DFT results

A (001) slab of Ag2Cu3Al (about 13 Å thick (on the ordered crystal's own axes), with Co for the outermost Ag) was studied in HSE06, where its calculated band gap equals 0.00 eV.

Within HSE06, LaZn5P [P4/mmm, tetragonal] is found to have a lowest optical phonon at the zone centre (negative if imaginary) of -97.90 cm⁻¹.

Within PBEsol, Na2TeO3 [P321, trigonal] is found to have a lowest optical phonon at the zone centre (negative if imaginary) of -49.05 cm⁻¹, a mean electronic relative permittivity of 3.181, a long-wavelength refractive index (mean over directions) of 1.784 and a birefringence (extraordinary less ordinary index) of -0.102.

Within r2SCAN, Cu7Ag [I4/mmm, tetragonal] is found to have an absorption of a small sphere in water (400 to 700 nm) of 29 μm²/μm³ and an absorption of a small sphere in water (700 to 1350 nm) of 0.96 μm²/μm³.

TlMnInI4 [P21/m] was studied in r2SCAN+U+rVV10, where its field gradient Vzz (Tl) equals 8.18 ×10²¹ V/m², its field gradient's asymmetry (Tl) equals 0.47, its field gradient Vzz (Mn) equals 1.42 ×10²¹ V/m², its field gradient's asymmetry (Mn) equals 0.24, its quadrupole coupling size (Mn) equals 11.4 MHz and its highest NQR line (Mn) equals 3.37 MHz.

Hf2BN [Cmcm] was studied in r2SCAN, where its spin polarisation of the current, negative for the minority spin equals 0.00 %, its lowest plasma frequency of any direction equals 3.78 eV, its highest plasma frequency of any direction equals 4.79 eV, its resistivity times mean free path equals 17.5 10⁻¹⁶ Ω m², its resistivity times mean free path, along the best axis equals 15.1 10⁻¹⁶ Ω m² and its resistivity times mean free path, along the worst axis equals 21.2 10⁻¹⁶ Ω m².

K2Zn6O7 [P42/mnm, tetragonal] was studied in r2SCAN+rVV10, where its calculated band gap equals 1.37 eV.

P-type conduction in Ag2HgGeTe3S [Cm, monoclinic] was studied in HSE06 with spin–orbit coupling, where its Seebeck coefficient at 300 K (doping 1e+18 per cm³) equals 356 μV/K, its Seebeck coefficient at 300 K (doping 1e+19 per cm³) equals 182 μV/K, its Seebeck coefficient at 300 K (doping 1e+20 per cm³) equals 94 μV/K and its Seebeck coefficient at 300 K (doping 1e+21 per cm³) equals 46 μV/K.

Within r2SCAN+rVV10 with HSE06 band edges, Cl replacing O (ClO) in Hg2GeO4 [Fddd, orthorhombic] (in equilibrium with the phases into which the crystal would decompose) is found to have a formation energy with Fermi level at valence band top (charge 0) of 2.25 eV.

Within r2SCAN+rVV10, Ag6ReCl12 [R-3, rhombohedral] is found to have a sizes of spin moments (with spin-orbit coupling, Re) of 1.31 μB and a net spin moment (with spin-orbit coupling) of 1.02 μB per formula unit.

Within r2SCAN, interstitial H diffusion in ZrSiO4 (zircon-type, q=+1) (remark: this method missed its lab check) is found to have a migration barrier (along [0 0 1]) of 0.38 eV.

The (211) surface of YFe4P12 [Im-3] (ending in P over Fe (out of Fe2P2), P, P and P) was studied in r2SCAN, where its work function equals 4.75 eV.

Rb2AgAuBr6 [I4/mmm, tetragonal] was studied in r2SCAN+rVV10, where its energy above hull equals 0.0 meV/atom, its cohesive energy equals 2.76 eV/atom, its density equals 4.97 g/cm³ and its formation energy with spin-orbit coupling equals -1.007 eV/atom.

Measurements on TmVO4 (I41/amd) find a volume of 12.66 Å³/atom (diffraction). TmVO4 [I41/a, tetragonal] was studied in r2SCAN, where its volume equals 11.3 Å³/atom.

Within PBEsol, ScTi2Os3(101) surface [P4/mmm, tetragonal] is found to have a work function of 3.84 eV.

Within rVV10, SnC2N2Se2 [P-1, triclinic] (remark: doubtful) is found to have a hole mass (harmonic mean over directions) of 1.060 m_e.

Zr3IrPt2Al3 [P-62m, hexagonal] was studied in r2SCAN, where its shear modulus equals 43.8 GPa, its Young's modulus equals 121 GPa, its Poisson ratio equals 0.38, its density equals 9.80 g/cm³, its hydrostatic bulk modulus equals 167 GPa and its universal anisotropy index equals 1.5.

a BeMg/a-ZrO2 gate stack was studied in r2SCAN (remark: a learned potential made the glass; this method failed a lab check: effective work function on HfO₂), where its effective work function equals 3.51 eV.

In experiments on unstrained Ba2InO3F (P4/nmm), the band gap is 4.28 eV (powder, diffuse reflectance). Ba2InO3F [P4/nmm, tetragonal] (-2% biaxial strain in the (001) plane) was studied in evGW@r2SCAN, where its calculated band gap equals 4.27 eV.

NiRh2Pt [P4/mmm] was studied in r2SCAN, where its states at the Fermi level equals 1.03 per eV per atom.

Within HSE06, Cs2LiSbCl6 [Fm-3m, cubic] is found to have a calculated band gap of 3.79 eV.

SrCuZn(PO4)2 [P-1, triclinic] was studied in r2SCAN+U, where its mean Bader charge (Sr) equals 1.71 e, its mean Bader charge (Cu) equals 1.30 e, its mean Bader charge (Zn) equals 1.42 e, its mean Bader charge (P) equals 3.87 e and its mean Bader charge (O) equals -1.52 e.

Within r2SCAN, the (0001) surface of EuCuP [P63/mmc] (ending in half a plane of Eu over CuP) is found to have a surface energy of 1.24 J/m2.

Within r2SCAN+rVV10, GeBrF [Pnma] is found to have a formation energy of -1.33 eV/atom.